DFT results

Q: What does r2SCAN+rVV10 give for C5H10F2N2 in C2/c, No. 15?
A: The elastic stiffness constant C44 is 6.0 GPa, the elastic stiffness constant C55 is 6.1 GPa, the elastic stiffness constant C66 is 6.3 GPa, the elastic stiffness constant C15 is 0.0 GPa, the elastic stiffness constant C25 is 2.0 GPa and the elastic stiffness constant C35 is -0.1 GPa.

Q: What does r2SCAN+rVV10 give for KSrNbSe4 in P2_1/m, No. 11?
A: The theoretical min. direct gap is 1.86 eV.

Q: What does r2SCAN meta-GGA give for Ba2YTiO6 in Fm-3m?
A: The average partial charge on barium by Bader partitioning is 1.58 e, the average partial charge on yttrium by Bader partitioning is 2.18 e, the average partial charge on titanium by Bader partitioning is 2.36 e and the average partial charge on oxygen by Bader partitioning is -1.28 e.

Task: estimate the r2SCAN+rVV10 result for V3WTe7Se in R3m, No. 160.
Answer: net magnetization 0.039 T and spin polarization ratio at the Fermi level 66 %

Q: What does r2SCAN meta-GGA give for Ni5Sn in R32, No. 155 (FM) (remark: doubtful: it includes the strain energy of another functional's geometry)?
A: The formation energy from the elements is -0.01 eV atom⁻¹.

Q: What does r2SCAN meta-GGA give for La2RhZn6 in P-3m1, No. 164?
A: The perceptual lightness L* is 81, the CIE 1976 a* coordinate is -1, the yellowness (b*) is 3 and the chroma (C*ab) is 3.

Task: estimate the PBEsol+SOC result for HfNbSi2C4 in P3m1, No. 156 (-2.25% biaxial strain in (0001), no Poisson relaxation).
Answer: near-Fermi-level density of states (DOS, window half-width ≈ 0.2 eV) 0.378 states/eV per atom

Task: estimate the r2SCAN with HSE06 band edges result for P on S's site in KPt2S3 in R-3m.
Answer: zero-phonon line energy E_ZPL for capture of a hole by the defect with charge -1 1.27 eV, structural relaxation energy after a defect of charge -1 captures a hole 0.35 eV, average phonon energy for hole capture in charge state -1 30 meV, lower bound on the electron–phonon coupling strength (Huang–Rhys S) for hole capture at defect charge -1 11.6, classical hole capture barrier (q = -1) 0.62 eV and photoluminescence peak energy for radiative recombination of a valence-band hole with the defect in charge state -1 0.93 eV

Q: What does HSE06 hybrid DFT give for MgSb2O6 in P42/mnm?
A: The volume per atom is 11.2 Å³/atom.
As measured, it has a volume of 10.97 Å³/atom (diffraction).

Task: estimate the AM05 result for HfNbO4 in I-4m2, No. 119 (P = 4 GPa).
Answer: near-Fermi-level density of states (DOS, window half-width ≈ 0.2 eV) 0.755 states/eV per atom

Task: estimate the r2SCAN+rVV10 shifted to the HSE06 gap result for (NH4)2Si(NH3)S3·2NH3 in P-1, No. 2.
Answer: photon energy hν at the 1 per micron onset of direct absorption 5.31 eV, theoretical onset–gap separation (E_onset − E_gap) 0.62 eV, photon energy hν at the 10 per micron onset of direct absorption 5.63 eV, direct absorption coefficient at 589 nm 0.00 per μm and maximum theoretical PV efficiency for a 0.5-micrometer-thick absorber (direct absorption only) 0.0 %

Q: What does r2SCAN+rVV10 give for C14H17NO3S in P2_1, No. 4?
A: The DOS effective mass md* of the conduction band is 6.7 m0, the conduction-band effective DOS at 300 K is 4.3e+20 per cm³, the energy separation to the next conduction band is 0.00 eV, the mh* is 17 m0, the DOS effective mass m*_DOS (holes) is 10 m0 and the Nv at 300 K is 8e+20 per cm³.